First-principles data

With PBEsol, we obtain for Mg₃GaSn₄ (Pmmm, #47) (under biaxial strain of +1% in the (001) plane) a V/N of 23.0 Å^3/atom. Calculations on NbSi₅C₆ (P3m1, #156) with vdW-DF3-opt1 yield a V/N of 11.1 Å^3/atom. With PBEsol, we obtain for ordered In₀.₂Al₀.₈P (R3m, #160) a V/N of 21.4 Å^3/atom. With LDA, we obtain for NaCd₂AlSe₄ (I4̄, #82) (pressurized to 2 GPa) a V/N of 25.5 Å^3/atom. With r2SCAN, we obtain for Ni₆CuGa₃ (P2₁/m, #11) a V/N of 11.4 Å^3/atom. With r2SCAN, we obtain for KTi₂F₆ (Fm3̄m, #225) a V/N of 14.8 Å^3/atom. Calculations on NiRh₃Ir (P1̄, #2) with r2SCAN yield a V/N of 13.3 Å^3/atom. Calculations on YNi₂Ga (Pmma, #51) with r2SCAN yield a V/N of 16.0 Å^3/atom. When Rb3Sb2Br9 (P-3m1) is measured, the volume is 37.89 Å³/atom (diffraction). Calculations on Rb₃Sb₂Br₉ (P3̄m1, #164) with r2SCAN yield a V/N of 37.2 Å^3/atom. With r2SCAN, we obtain for a random alloy of Ni3Si0.5Ge0.5 (Pm-3m) a V/N of 10.7 Å^3/atom. With r2SCAN, we obtain for LaGdAu₂Ge₂ (P3m1, #156) a V/N of 22.7 Å^3/atom. With r²SCAN+rVV10, we obtain for LaAgSb2O5 (P21) a V/N of 15.9 Å^3/atom. Calculations on AlSiTe (R3̄m, #166) with rVV10 yield a V/N of 27.9 Å^3/atom. With PBEsol, we obtain for Au₄AgSn₃ (Pmm2, #25) a V/N of 21.7 Å^3/atom. With SevenNet-l3i5 (machine-learned potential), we obtain for CsRbHOI (Cm, #8) a V/N of 35.5 Å^3/atom. Calculations on Ba₂CuO₃ (Immm, #71) (-0.5% [001] uniaxial strain) with HSE06 yield a V/N of 17.0 Å^3/atom.